DFT results

- C14 HfMn2 (P63/mmc): GGA-PBE maximum magnetic moment on an individual atom 1.13 Bohr magnetons, J_s 0.32 T, magnitude of the spin polarisation P at the Fermi energy 39 %, min(E_non-FM) − E_FM 2 meV per magnetic atom
- Tc2CoCdO6 (R3): r²SCAN+U maximum magnetic moment on an individual atom 2.58 Bohr magnetons, J_s 0.31 T, min(E_non-FM) − E_FM -147 meV per magnetic atom
- NiAgF3 (R-3c): r²SCAN+U maximum magnetic moment on an individual atom 1.74 Bohr magnetons, J_s 0.00 T, min(E_non-FM) − E_FM -53 meV per magnetic atom
- Cu2KF5 (Pmc2_1): r²SCAN maximum magnetic moment on an individual atom 0.73 Bohr magnetons, J_s 0.00 T, min(E_non-FM) − E_FM -72 meV per magnetic atom
- GdRhIn2 (Cmcm): r²SCAN maximum magnetic moment on an individual atom 7.10 Bohr magnetons, J_s 0.99 T, magnitude of the spin polarisation P at the Fermi energy 16 %, min(E_non-FM) − E_FM 15 meV per magnetic atom
- Fe4YSr3O12 (Amm2): r²SCAN+U maximum magnetic moment on an individual atom 3.76 Bohr magnetons, J_s 0.35 T, magnitude of the spin polarisation P at the Fermi energy 38 %, min(E_non-FM) − E_FM -18 meV per magnetic atom
- CoMn2FeO8H2 (Pm): r²SCAN maximum magnetic moment on an individual atom 3.79 Bohr magnetons, J_s 0.10 T, min(E_non-FM) − E_FM -67.2 meV per magnetic atom
- RuNa2O3 (C2/m): r²SCAN+rVV10 maximum magnetic moment on an individual atom 1.11 Bohr magnetons, J_s 0.00 T, min(E_non-FM) − E_FM -21 meV per magnetic atom
- LiFeAs (P-62m): r²SCAN maximum magnetic moment on an individual atom 2.93 Bohr magnetons, J_s 0.00 T, magnitude of the spin polarisation P at the Fermi energy 0.0 %, min(E_non-FM) − E_FM -223.5 meV per magnetic atom
- CrLaS3 (Cmcm): r²SCAN maximum magnetic moment on an individual atom 2.76 Bohr magnetons, J_s 0.35 T, min(E_non-FM) − E_FM 3.6 meV per magnetic atom
- FeMnO3 (C2/m): r²SCAN+U maximum magnetic moment on an individual atom 3.63 Bohr magnetons, J_s 0.00 T, min(E_non-FM) − E_FM -194 meV per magnetic atom
- WCoCl5 (Cmme): r²SCAN+U+rVV10 maximum magnetic moment on an individual atom 2.58 Bohr magnetons, J_s 0.00 T, min(E_non-FM) − E_FM -218.6 meV per magnetic atom
- Fe2PO4F3 (C2): GGA-PBE maximum magnetic moment on an individual atom 3.54 Bohr magnetons, J_s 0.00 T, min(E_non-FM) − E_FM -80 meV per magnetic atom
- L12 Fe3Ge: GGA-PBE maximum magnetic moment on an individual atom 2.20 Bohr magnetons, J_s 1.55 T, magnitude of the spin polarisation P at the Fermi energy 56 %, min(E_non-FM) − E_FM 115 meV per magnetic atom [observed: ordered moment = 2.2 μB (for Fe, by magnetisation measurements), saturation moment per atom = 1.65 μB (cubic L1_2 (ε1), 0 K)]
- Co7Cu2O9 (C2/m): r²SCAN+U maximum magnetic moment on an individual atom 2.58 Bohr magnetons, J_s 0.00 T
- NiCo2Mn (Fm-3m): r²SCAN maximum magnetic moment on an individual atom 3.26 Bohr magnetons, J_s 1.94 T, magnitude of the spin polarisation P at the Fermi energy 70 %, min(E_non-FM) − E_FM 134.3 meV per magnetic atom
- Pt2EuK2 (P-3m1): GGA-PBE maximum magnetic moment on an individual atom 6.61 Bohr magnetons, J_s 0.00 T, magnitude of the spin polarisation P at the Fermi energy 0.0 %, min(E_non-FM) − E_FM 0.0 meV per magnetic atom
- VZrO4 (Cmmm): r²SCAN+U maximum magnetic moment on an individual atom 0.83 Bohr magnetons, J_s 0.00 T, min(E_non-FM) − E_FM -1 meV per magnetic atom
- Ir2PtBe (P4mm): r²SCAN (remark: the magnetic order is undecided) maximum magnetic moment on an individual atom 0.39 Bohr magnetons, J_s 0.00 T, magnitude of the spin polarisation P at the Fermi energy 0.0 %, min(E_non-FM) − E_FM -1 meV per magnetic atom
- NiYbH (Cmcm): GGA-PBE maximum magnetic moment on an individual atom 0.22 Bohr magnetons, J_s 0.10 T, magnitude of the spin polarisation P at the Fermi energy 63 %, min(E_non-FM) − E_FM 2 meV per magnetic atom
- Co3Fe2Y (P6/mmm): r²SCAN maximum magnetic moment on an individual atom 2.82 Bohr magnetons, J_s 1.32 T, magnitude of the spin polarisation P at the Fermi energy 48 %, min(E_non-FM) − E_FM 132 meV per magnetic atom
- GaCoY2 (Fm-3m): r²SCAN (remark: the magnetic order is undecided) maximum magnetic moment on an individual atom 1.78 Bohr magnetons, J_s 0.18 T, magnitude of the spin polarisation P at the Fermi energy 10 %, min(E_non-FM) − E_FM 1.5 meV per magnetic atom
- scheelite-type ytterbium arsenate: r²SCAN maximum magnetic moment on an individual atom 0.95 Bohr magnetons, J_s 0.00 T
- Pt2MgGd (Fm-3m): r²SCAN maximum magnetic moment on an individual atom 7.04 Bohr magnetons, J_s 1.10 T, magnitude of the spin polarisation P at the Fermi energy 15 %, min(E_non-FM) − E_FM 3 meV per magnetic atom
- o-lithium manganese(III) oxide: r²SCAN+U maximum magnetic moment on an individual atom 3.27 Bohr magnetons, J_s 0.00 T, min(E_non-FM) − E_FM -93 meV per magnetic atom [observed: ordered moment = 3.69 μB (for Mn, 11 K, neutron powder diffraction)]
- dibarium ferrite (Ba2Fe2O5) (C2/c): r²SCAN maximum magnetic moment on an individual atom 3.39 Bohr magnetons, J_s 0.00 T, min(E_non-FM) − E_FM -347 meV per magnetic atom [observed: BaFeO2.5 (monoclinic vacancy-ordered perovskite, P21/c): ordered moment = 4.2 μB (for Fe, 300 K, neutron powder diffraction)]
- Fe4GdSi4 (P4/nmm): r²SCAN maximum magnetic moment on an individual atom 7.07 Bohr magnetons, J_s 0.90 T, magnitude of the spin polarisation P at the Fermi energy 42 %, min(E_non-FM) − E_FM 15 meV per magnetic atom
- LiEuH3 (Pm-3m): r²SCAN maximum magnetic moment on an individual atom 6.76 Bohr magnetons, J_s 1.58 T, magnitude of the spin polarisation P at the Fermi energy 100 %, min(E_non-FM) − E_FM 26 meV per magnetic atom
- AlEu2F7 (P2_1/c): GGA-PBE maximum magnetic moment on an individual atom 6.68 Bohr magnetons, J_s 1.01 T, min(E_non-FM) − E_FM 0.0 meV per magnetic atom
- CuCr2Se4 (Fd-3m): GGA-PBE maximum magnetic moment on an individual atom 2.69 Bohr magnetons, J_s 0.43 T, magnitude of the spin polarisation P at the Fermi energy 58 %, min(E_non-FM) − E_FM 56 meV per magnetic atom [observed: ordered moment = 2.3179 μB (spinel, for Cr, 298 K, B site), saturation moment per atom = 0.706 μB (spinel, 4 K)]
- Co2CsH4 (F-43m): r²SCAN maximum magnetic moment on an individual atom 1.85 Bohr magnetons, J_s 0.00 T
- Ni4CoTh (P-6m2): r²SCAN maximum magnetic moment on an individual atom 1.41 Bohr magnetons, J_s 0.33 T, magnitude of the spin polarisation P at the Fermi energy 61 %, min(E_non-FM) − E_FM 10 meV per magnetic atom